Ag2RuOsO6 (Imma, No. 74) by r2SCAN meta-GGA => ρ 7.69 g/cm³, cohesive energy Ec 4.51 eV atom⁻¹, electronic DOS g(EF) 0.206 per eV per atom
Al3PSb2 (P3m1) by PET-OMAD-S (machine-learned potential) (remark: without LO-TO splitting) => highest phonon wavenumber at q = 0 (without LO–TO splitting) 407 cm^-1
In2GaN3 (Pm, No. 6), uniaxial strain ∥ [010]: -1.2% by GFN1-xTB (tight binding) => E_strained − E_unstrained 0.689 meV atom⁻¹, uniaxial stress (tension positive) -1.196 GPa
Cu2ZrGeS4 (C2/m, No. 12), element: Cu, temperature: 600, vacancies: 0 by PET-MAD, by classical dynamics (remark: an upper limit) => log10 D*(Cu) at 600 K (value or upper limit, perfect crystal, universal-potential MD) -6.19 cm²/s, log ionic conductivity log₁₀ σ_Cu at 600 K, or its upper bound, from universal-potential MD simulations of the ideal crystal -1.52 S/cm
MnCoSi4 (Pmmm) by r2SCAN meta-GGA => V/N 12.5 A^3/atom
rock-salt MgS (Fm-3m) by DFT (PBEsol) => hole effective mass (harmonic mean over directions) 0.484 mₑ, G_VRH 55.19 GPa, VRH-averaged elastic modulus E 134.3 GPa, second-order elastic constant C11 154.1 GPa, second-order elastic constant C12 41.47 GPa
SrAu2Si2 (I4/mmm, No. 139) by DFT (PBE) => ρ 8.82 g/cm³, decomposition energy ΔEd (compound minus competing phases) -21 meV atom⁻¹, cohesive energy Ec 3.87 eV atom⁻¹, electronic DOS g(EF) 0.32 per eV per atom
CsRbSe (P4/mmm, No. 123) by r²SCAN+rVV10 => enthalpy of formation -1.28 eV atom⁻¹
fluorite-type AuIn2 by PET-OMat-S (machine-learned potential) => V/N 24.5 A^3/atom; vs experimental value: volume = 22.91 Å³/atom (diffraction)
CsGd2Pt7 (R-3m) by r2SCAN meta-GGA => ρ 12.10 g/cm³, cohesive energy Ec 5.59 eV atom⁻¹, electronic DOS g(EF) 0.61 per eV per atom
GaBP2 (R3m, No. 160) by DFT (PBEsol) => shear sound speed (polycrystalline) 4.612 km s⁻¹, Debye temperature from elastic constants 607.1 K
Hf9Re4Si (P63/mmc, No. 194) by r2SCAN meta-GGA => ρ 14.49 g/cm³, decomposition energy ΔEd (compound minus competing phases) -19 meV atom⁻¹, cohesive energy Ec 6.99 eV atom⁻¹, electronic DOS g(EF) 0.61 per eV per atom
Bi2IBr (C2/m) by r²SCAN+rVV10 => V/N 37.9 A^3/atom
InAl2P2As (P3m1, No. 156) by PET-OMat-S (machine-learned potential) (remark: without LO-TO splitting) => highest phonon wavenumber at q = 0 (without LO–TO splitting) 426 cm^-1
NbBe2 (Fd-3m) by DFT (PBE) => ρ 5.29 g/cm³, cohesive energy Ec 5.00 eV atom⁻¹, electronic DOS g(EF) 0.57 per eV per atom; vs experimental value: density = 5.279 g/cm³ (X-ray density)
CoTi (Pm-3m), (110) surface, 4.2 Å film by DFT (PBE) (remark: doubtful) => electronic DOS in a window of about ±0.2 eV centered on the Fermi energy 0.878 states/eV per atom
TiCuAl2 (P4/mmm, No. 123) by r2SCAN meta-GGA => resistivity ρ at 300 K 16.5 uOhm cm
CsPbCl3 (Imma, No. 74) by r²SCAN+rVV10 => ρ 4.26 g/cm³, decomposition energy ΔEd (compound minus competing phases) 14 meV atom⁻¹, cohesive energy Ec 3.39 eV atom⁻¹; vs experimental value: CsPbCl3 (cubic perovskite, Pm-3m): density = 4.168 g/cm³ (323 K, X-ray density)
NiGaO(PO4) (C2/c) by r2SCAN meta-GGA => ρ 4.70 g/cm³, cohesive energy Ec 5.17 eV atom⁻¹
Na2CoO3 (Cmc21, No. 36) by r2SCAN meta-GGA => ρ 3.03 g/cm³, decomposition energy ΔEd (compound minus competing phases) 17 meV atom⁻¹, cohesive energy Ec 4.02 eV atom⁻¹
Cs2SrBr4 (I4/mmm, No. 139) by r²SCAN+rVV10 => enthalpy of formation -2.19 eV atom⁻¹
2H-CuCrO2 by r²SCAN+U => V/N 10.9 A^3/atom; vs experimental value: volume = 10.92 Å³/atom (diffraction)
Rb2ICl (P4/mmm, No. 123) by PET-OMAD-S (machine-learned potential) => V/N 42.7 A^3/atom
BaZnIn3 (I4mm) by PBEsol with the coupling to phonons => linear specific heat coefficient 6.10 mJ/(mol K²)